Calculated properties

According to DFT-r2SCAN, Au8Si (I4/mmm, #139) has a mean Bader basin volume (Au) of 17.7 Å³ and a mean Bader basin volume (Si) of 13.9 Å³.
According to DFT-r2SCAN, HfBaAs2O8 (P-3m1, #164) has a density of 5.075 g/cm³, a mean distance to the nearest neighbour of 1.813 Å, a lattice constant a of 5.489 Å, a lattice constant c of 7.444 Å and a mean distance from the As site to its 4 nearest neighbours of 1.686 Å.
At the DFT-r2SCAN level, InNaF2Cl2 (P4/mmm, #123) shows an onset of strong absorption (10 per μm) of 5.229 eV, a reflectance at 589 nm of 5.350 %, a refractive index at 589 nm of 1.602, an extinction coefficient at 589 nm of 0.000, a refractive index at 193 nm of 1.886 and an extinction coefficient at 193 nm of 0.351.
In the lab, TaS2 (P63/mmc) shows a volume of 19.18 Å³/atom (diffraction). According to DFT (LDA), 2H-tantalum disulphide has a volume of 17.9 Å³/atom.
At the r2SCAN + SOC level, holes in chalcopyrite CdSiAs2 (I-42d) shows a Seebeck coefficient at 300 K (doping 1e+18 per cm³) of 352 μV/K, a Seebeck coefficient at 300 K (doping 1e+19 per cm³) of 188 μV/K, a Seebeck coefficient at 300 K (doping 1e+20 per cm³) of 106 μV/K and a Seebeck coefficient at 300 K (doping 1e+21 per cm³) of 55 μV/K.
At the r2SCAN+rVV10 with HSE06 band edges level, a film of rock-salt NdTe(100) on monoclinic NdS2(100) (remark: this method failed a lab check: a barrier's change between two metals on one substrate; 4f levels left out) shows an electron barrier of -0.531 eV and a hole barrier of 1.55 eV.
According to PBEsol+DMFT, Ru2ZrSi (Fm-3m, #225) has a largest lasting moment of a d shell in the paramagnet of 0.000 μB and a largest instantaneous moment of a d shell of 1.436 μB.
At the DFT-r2SCAN level, SnGaIn2Ag (P4/nmm, #129) shows a field gradient Vzz (Ag) of -3.33 ×10²¹ V/m², a field gradient's asymmetry (Ag) of 0.00, a field gradient Vzz (Ga) of 3.74 ×10²¹ V/m², a field gradient's asymmetry (Ga) of 0.00, a quadrupole coupling size (Ga) of 15.5 MHz and a highest NQR line (Ga) of 7.74 MHz.
According to HSE06 + SOC, the Ge/In0.375Al0.25Ga0.375P heterojunction, strained to GaAs (110) has a hole barrier from the first layer into the second of 1.12 eV, a calculated first layer's gap of 0.711 eV and a calculated second layer's gap of 2.18 eV.
According to r2SCAN + SOC, Zn2GeSiAs4 (I-4, #82) (remark: The undoped crystal's own electrons and holes change the coefficient by 10 μV/K or more up to 10¹⁸ per cm³ at 900 K, and the second set's often at heavier doping and lower temperature too. Those values hang on the gap, and on giving electrons and holes the same relaxation time. r2SCAN usually makes a gap too narrow. HSE06 gives these bands a gap of 1.34 eV) has a undoped Seebeck coefficient (a, 600 K) of -294 μV/K, a undoped Seebeck coefficient (a, 900 K) of -183 μV/K, a undoped Seebeck coefficient (c, 600 K) of -267 μV/K and a undoped Seebeck coefficient (c, 900 K) of -146 μV/K.
At the DFT-r2SCAN level, RhMg8 (I4/mmm, #139) shows a reflectance (450 nm) of 75 %, a reflectance (550 nm) of 75 %, a reflectance (633 nm) of 74 % and a reflectance (650 nm) of 74 %.
At the DFT-HSE06 level, the vacancy–gallium complex (V_Cd–Ga_Cd) in cadmium(II) telluride shows a net spin moment (charge +1) of 0 μB and a net spin moment (charge -1) of 0 μB.
At the DFT-r2SCAN level, SnZrBa2O6 (Fm-3m, #225) shows an electronic permittivity of 4.28, an ionic permittivity of 20.0, a refractive index of 2.07, a birefringence of 0.000, a reflectance below the gap of 0.121 and an electronic polarisability of 18.0 Å³ per formula unit.
According to DFT-r2SCAN, the (001) surface of LuZrGa4 (I-4m2) (remark: on the Lu side of (001), next to Lu, at a higher saddle than the lowest, with the bond at 1.23 Å) has a transition-state energy for splitting N2 in r2SCAN of 0.01 eV.
According to DFT-r2SCAN, BaSi2O2N2 (Cmc21, #36) has an electron density of states mass of 1.3 m_e, an effective density of conduction states at 300 K of 3.9e+19 per cm³, a distance to the next conduction band of 1.97 eV, a hole mass of 2.8 m_e, a hole density of states mass of 2.5 m_e and an effective density of valence states at 300 K of 9.7e+19 per cm³.
According to DFT-r2SCAN, RhBa3O6 (C2/m, #12) has a mean electron effective mass of 1.30 m_e.
At the r2SCAN + SOC level, holes in Na2CdCl4 (Pbam) shows a highest power factor over relaxation time (300 K) of 21 ×10¹⁰ W/(m K² s), a highest power factor over relaxation time (600 K) of 27 ×10¹⁰ W/(m K² s) and a highest power factor over relaxation time (900 K) of 29 ×10¹⁰ W/(m K² s).
At the DFT-r2SCAN level, Sc3YO6 (Ia-3, #206) shows a mean Bader charge (Y) of 2.21 e, a mean Bader charge (Sc) of 2.09 e and a mean Bader charge (O) of -1.42 e.
At the r2SCAN+rVV10 level, Sn2ZrSe6 (P-3m1, #164) shows a volume of 26.1 Å³/atom.
At the DFT-r2SCAN level, EuReH9 (Cmcm) shows a hole mass (along c) of 20 m_e, a hole mass (along a) of 21 m_e and a hole mass (along b) of 23 m_e.
At the DFT-r2SCAN level, AlNi4Zr2Si3 (P-4m2, #115) shows a bulk modulus of 179 GPa.
At the DFT (LDA) level, AlZnPTe (R3m, #160) shows a formation energy of -0.43 eV/atom.
According to DFT-r2SCAN, Rh2SrH7 (Cmmm, #65) has a unscreened plasma energy of free electrons of 4.65 eV, a least unscreened plasma energy over polarisations of 1.00 eV, a lowest plasmon of 3.84 eV, a width of clear window above plasmon of 0.00 eV and a sunlight absorbed by an opaque piece of 47 %.
At the the study of a defect in HSE06 (with r2SCAN's lattice and size correction) level, a hydrogen interstitial (H_i) in c-boron monophosphide shows a defect's donor level by HSE06, below the conduction-band bottom of 0.74 eV and a defect's deepest level by HSE06, from the nearer band edge of 0.74 eV.